Calculated properties

| Compound | Symmetry | Case | Theory | Remark | Result | observed |
|---|---|---|---|---|---|---|
| Ti5GaTe2 | I4/mcm, No. 140 | - | r²SCAN | - | saturation magnetisation μ_0M_s 0.046 T; spin polarisation at the Fermi level 18 % | - |
| LaIrRh | Imma | - | HSE | without LO-TO splitting | highest-frequency Γ mode without LO–TO splitting 220 cm-1 | - |
| Cs2PtC2 | P-3m1, No. 164 | point defect P_C, in the growth that favours it most | r2SCAN with HSE06 band edges | - | E_f(q = +1, EF = E_VBM) 1.18 eV; E_f(q = 0, EF = E_VBM) 2.27 eV; E_f(q = -1, EF = E_VBM) 4.02 eV | - |
| Ta2CSe2 | P-3m1, No. 164 | spin-orbit: if heavy | Ziman's formula (on r2SCAN's electron-phonon coupling, with PBEsol's spin-orbit correction) | - | relative increase in electron-phonon resistivity with temperature at 300 K in r²SCAN (spin-orbit correction included, if any) 0.374 % per K | - |
| CsTbCdSe3 | Cmcm, No. 63 | - | optB88-vdW | - | a-axis lattice constant 4.281 angstrom; b-axis lattice constant 15.877 angstrom; lattice constant c 11.147 angstrom | a = 4.261, b = 15.832, c = 11.11 Å (153 K, diffraction, on the paper's own axes) |
| ScNbCo4 | F-43m, No. 216 | +2% biaxial strain in the (110) plane | GGA-PBEsol | - | V/N 12.8 Å3/atom | - |
| MgPdAl | Imma | - | r²SCAN | - | density 5.28 g cm⁻³; formation energy with respect to competing phases 19 meV atom⁻¹; atomisation energy per atom 3.78 eV/atom; density of states at the Fermi level 0.28 per eV per atom | - |
| MnGe2Se4 | R-3m, No. 166 | - | r2SCAN+rVV10 | - | relative change in magnetic moment per unit volumetric strain, (dM/M)/(dV/V) 0.17; K 39.3 GPa | - |